DFT results

At the r²SCAN level, YPd3As2 [P-3m1] shows a wavelength of the reflectance dip of 530 nm and a R at the reflectance dip of 36 %.
According to r2SCAN+rVV10, monoclinic CH₆MnN₁₀ [P2₁/c, #14] has a C46 of -1.8 GPa.
According to r²SCAN, tetragonal Hf₃Au₅ [P4/mmm, #123] has a total magnetic moment per atom of 0.0 μ_B/atom.
According to r2SCAN+rVV10 with HSE06 band edges, a substitutional N impurity at the P site in wurtzite indium(III) phosphide (growth conditions giving the lowest defect formation energy) has a defect formation energy at the valence band maximum (q = 0) of 1.49 eV, a defect formation energy at the valence band maximum (q = -1) of 3.30 eV and a defect formation energy at the valence band maximum (q = -2) of 5.43 eV.
According to LDA, Nb5Mo [Cmmm] has a DOS within ~0.2 eV of E_F of 1.205 states/eV per atom.
Experiment gives Mn2TiO4 (P4322) a volume of 11.64 Å³/atom (diffraction). According to HSE, ordered inverse spinel manganese orthotitanate has a V/N of 12 Å³ per atom.
According to MACE-MPA-0 (machine-learned potential), cubic CaAlAg₄ [F4̄3m, #216] (remark: without LO-TO splitting) has a highest Γ-point phonon frequency of 211 1/cm.
According to r²SCAN, Ni8Pd3As4 [Fm-3m] has a theoretical density of 9.75 g/cc, an energy above the lowest-energy combination of other phases of -15 meV per atom, a cohesive energy (E_coh) of 4.33 eV per atom and a density of states at the Fermi energy of 0.29 per eV per atom.
At the r²SCAN level, the (111) surface of Mg(SCN)2 [C2/m] shows a surface energy per unit area of 0.1 J m-2.
At the r2SCAN with HSE06 band edges level, a substitutional La impurity at the Ca site in double perovskite Ca₂ScSbO₆ shows a N_unpaired (q = +1) of 0.00, a N_unpaired (q = 0) of 1 and a N_unpaired (q = -1) of 0.00.
At the r²SCAN level, tetragonal Nb₃Rh₂Ir [P4/mmm, #123] shows a mean atoms-in-molecules (AIM) basin volume for Nb of 13.3 Å³, a mean atoms-in-molecules (AIM) basin volume for Rh of 17.7 Å³ and a mean atoms-in-molecules (AIM) basin volume for Ir of 18.9 Å³.
At the r²SCAN level, Sc3AsTe2 [C2/c] shows a real relative permittivity (n² − k²) at 633 nm of 5.5 and an optical dielectric constant (imaginary part, 633 nm) of 4.6.
At the r²SCAN level, tetragonal CaIrIn₅ [P4/mmm, #123] shows a mean atoms-in-molecules (AIM) basin volume for Ca of 14.1 Å³, a mean atoms-in-molecules (AIM) basin volume for Ir of 25.3 Å³ and a mean atoms-in-molecules (AIM) basin volume for In of 24.8 Å³.
According to TM, Sr5CaAs4P2 [Amm2] (remark: doubtful: the gap is so narrow that the bands may be inverted) has a harmonic average of the effective mass of holes over crystal directions of 0.554 m_0.
According to r²SCAN, the complex formed by a substitutional Al impurity at the Hf site and a substitutional Ta impurity at the Hf site in HZO (HfZrO₄) [Pc, #7] (ordered alloy) (remark: some electrons of Al_Hf–Ta_Hf(-5) may be the host's own; Al_Hf–Ta_Hf(-5) may not be converged; some electrons of Ta_Hf(-4) may be the host's own) has an E_bind (Al(Hf)⁻ + Ta(Hf)⁴⁻ ⇌ (Al(Hf)-Ta(Hf))⁵⁻, isolated defects minus complex) of -0.18 eV.
According to r²SCAN, tetragonal Sc₅Ga₂Si [I4/mcm, #140] has a Fermi-level density of states of 0.81 per eV per atom.